{"compound": "copper manganese oxide (CuMn₄O₈)", "space_group": "C2/m", "method": "r2SCAN+U", "heat of formation [eV/atom]": -1.7}
{"compound": "Au₃In₀.₂₅Sc₀.₇₅", "space_group": "Pmmn", "system": "random alloy", "method": "r2SCAN", "heat of formation [eV/atom]": -0.5}
{"compound": "Cu-Pd-Zn compound Cu₂PdZn₃", "space_group": "P4/mmm", "method": "optPBE-vdW", "heat of formation [eV/atom]": -0.2}
{"compound": "lanthanum palladium boride (La₂Pd₆B)", "space_group": "R3̄m", "method": "PBEsol", "heat of formation [eV/atom]": -0.7}
{"compound": "pyrargyrite silver thioantimonite", "method": "HSE06", "heat of formation [eV/atom]": -0.2, "measured": "formation enthalpy -141 kJ/mol, or -0.209 eV/atom (298 K, EMF)"}
{"compound": "WMoTe4", "space_group": "Cmm2", "method": "r2SCAN+rVV10", "heat of formation [eV/atom]": -0.2}
{"compound": "Fe4Ti2O9", "space_group": "Cc", "method": "r2SCAN+U", "heat of formation [eV/atom]": -2.3}
{"compound": "Ni2Si", "space_group": "Fm-3m", "method": "PET-OMat-S (machine-learned potential)", "heat of formation [eV/atom]": -0.4, "measured": "Ni2Si (Pnma): formation enthalpy -141 kJ/mol (thermochemical value of Oelsen and Samson-Himmelstjerna)"}
{"compound": "TiGaB", "space_group": "P-6m2", "method": "LDA", "heat of formation [eV/atom]": -0.4}
{"compound": "calcium molybdenum oxide (CaMoO₃)", "space_group": "Pnma", "method": "PBEsol", "heat of formation [eV/atom]": -2.5, "measured": "formation enthalpy -296 kcal/mol (298 K)"}